Computed values

K3AgBr4 in Pm-3m | DFT (r2SCAN) | average electron effective mass: 0.32 m₀
rhombohedral Li<sub>2</sub>HfI<sub>6</sub> in #148 | r2SCAN+rVV10 | average electron effective mass: 2.13 m₀
orthorhombic boron nitride in #42, at 4 GPa | DFT (r2SCAN) | average electron effective mass: 0.44 m₀
InB3N4 in P-43m, -0.75% biaxial strain in the (001) plane | DFT (PBE) | average electron effective mass: 0.91 m₀
3C-carborundum, +4.5% biaxial strain in the (110) plane, other dimensions held | DFT (PBEsol) | average electron effective mass: 0.30 m₀ [measured: unstrained SiC (zincblende, F-43m): electron mass 0.31 m_e]
Pb2MgS3 in P-3m1 | DFT (PBEsol) | average electron effective mass: 0.27 m₀
orthorhombic BaIn<sub>2</sub>Se<sub>4</sub> in #62 | r2SCAN+rVV10 | average electron effective mass: 0.12 m₀
tetragonal CdZnSi<sub>2</sub>As<sub>4</sub> in #82 | r2SCAN+rVV10 | average electron effective mass: 0.14 m₀
A-type yttrium sesquioxide in #164 | rSCAN | average electron effective mass: 0.79 m₀
cubic zinc telluride in #216, +1% biaxial strain in the (001) plane | DFT (PBEsol) | average electron effective mass: 0.08 m₀ [measured: unstrained ZnTe (F-43m): electron mass 0.13 m_e]
tetragonal NaMgAs in #129 | DFT (PBEsol) | average electron effective mass: 0.11 m₀
orthorhombic CsSb<sub>2</sub>I<sub>7</sub> in #42 | r2SCAN+rVV10 | average electron effective mass: 0.24 m₀